DFT results

V2CoIr2CuAl2 [P-4m2, #115] was studied in DFT-r2SCAN, where its incompressibility equals 221 GPa.
Within DFT-r2SCAN, ZnHfTeO6 [P-31c] is found to have an incompressibility of 137 GPa.
Within EAM (force field), hcp Al is found to have an incompressibility of 81 GPa. As measured, Al (Fm-3m) has a bulk modulus of 70 GPa.
FeRhIrAl [F-43m, #216] was studied in DFT-r2SCAN, where its incompressibility equals 229 GPa.
Pd3Al2GaO6 [C2/m, #12] was studied in MACE-MPA-0 (machine-learned potential), where its incompressibility equals 104 GPa.
Within DFT-r2SCAN, MnNi2Rh [P4/mmm, #123] is found to have an incompressibility of 175 GPa.
Within DFT-PBEsol, GaN [Cmc21] is found to have an incompressibility of 188 GPa. In experiments on GaN (P63mc), the bulk modulus is 210 GPa (isotropic average of measured elastic constants).
Li7MgCu4Ge3Si [P-42m, #111] was studied in r2SCAN+rVV10, where its incompressibility equals 73 GPa.
ordered Ba0.5Ca0.5Te2 [P4/nbm, #125] was studied in r2SCAN+rVV10, where its incompressibility equals 37 GPa.
ErBiCl6 [C2] was studied in r2SCAN+rVV10, where its incompressibility equals 13 GPa.
BaMnSe2 [P21/c, #14] was studied in r2SCAN+rVV10, where its incompressibility equals 36 GPa.
α-Ba2ZrF8 was studied in DFT-r2SCAN, where its incompressibility equals 56 GPa.